Simulation summary

[PBEsol] TlYS2 (R-3m, #166): volume = 25.0 Å³ per atom
[r2SCAN+U] LiCoNbVO6 (P1, #1): volume = 10.3 Å³ per atom
[HSEsol] KNa2Zn3Sb3 (R32, #155): volume = 28.4 Å³ per atom
[r2SCAN] TiSnO4 (Cmmm, #65): volume = 11.2 Å³ per atom
[r2SCAN+rVV10] NaVMoO6 (Cm, #8): volume = 12.6 Å³ per atom
[r2SCAN] AlCrVO7 (P1, #1): volume = 12.4 Å³ per atom
[r2SCAN] VMo2C2 (Pnma, #62): volume = 11.1 Å³ per atom
[r2SCAN+rVV10] SrCa2I6 (C2/m, #12): volume = 43.2 Å³ per atom
[revPBE] cubic perovskite PbSnO3: volume = 14.2 Å³ per atom [experimental value: PbSnO3 (Fd-3m): volume = 15.39 Å³/atom (diffraction)]
[r2SCAN+rVV10] RbFeF3 (R-3m, #166): volume = 14.7 Å³ per atom
[LDA] dyscrasite (Ag3Sb) (Pmm2, #25): volume = 18.5 Å³ per atom [experimental value: volume = 18.69 Å³/atom (diffraction)]
[HSE06] Cu2TiO3 (P21/m, #11): volume = 12.9 Å³ per atom